First-principles data

| Compound | Space group | Case | Method | Result | experimental value |
|---|---|---|---|---|---|
| I₂La₂Po | R3̄m | - | r²SCAN+rVV10 | E_hull (compound itself excluded from the hull) 24 meV/atom | - |
| KAgPo | P4/nmm | - | r²SCAN+rVV10 | calculated density 6.20 g/cm^3; E_hull (compound itself excluded from the hull) 7 meV/atom; cohesive energy Ec 2.76 eV atom⁻¹ | - |
| SnSe, doped with 10^18.41 cm⁻³ Na, grown at 300 °C with anion share 1 | - | - | VASP (PBEsol with hybrid band edges) | log10 of the hole concentration in cm⁻³ 18.43; solute supersaturation Δμ -0.236 eV | - |
| Br₄CrIn₂ | Cmce | - | r²SCAN+rVV10 | formation energy -0.80 eV atom⁻¹ | - |
| NbNi₂P₂Sc | P2₁/m | - | r²SCAN, from the Fermi surface | average plasma frequency 1.72 eV | - |
| titanium mononitride | - | -2% axial strain in the [111] direction | MEAM (force field) | volume 9.5 A^3/atom | unstrained TiN (Fm-3m): volume = 9.51 Å³/atom (diffraction) |
| PbSnCl4 | Pmn21 | - | HSEsol | calculated energy band gap 4.00 eV | - |
| MgHgIn | P4mm | - | r²SCAN, for the best-conducting or the mean polarisation | first plasmon energy Ep (best-conducting or mean polarisation) 10.17 eV | - |
| hexagonal close-packed osmium | - | under +0.75% shear between [0001] and [11̄00] | GGA-PBEsol | ρ(300 K) 6.9 μΩ-cm | unstrained Os (hexagonal close packed, P63/mmc): resistivity = 9.5 μΩ cm (293 K) |
| Co₂PaU | P2₁3 | - | r2SCAN meta-GGA | volume 16.0 A^3/atom | - |
| dicesium chromium tetrachloride | Cmce | - | PBE+U | volume 34.2 A^3/atom | - |
| BaCa3Te4 | P63/mmc | - | r²SCAN+rVV10 | m*_DOS,e 1.18 m0; smallest principal value of the conduction-band effective mass tensor 0.42 m0; maximum directional electron effective mass 0.53 m0; energy separation to the next conduction band at the CBM 0.24 eV; m*_DOS,h 0.55 m0; smallest principal effective mass of holes 0.21 m0 | - |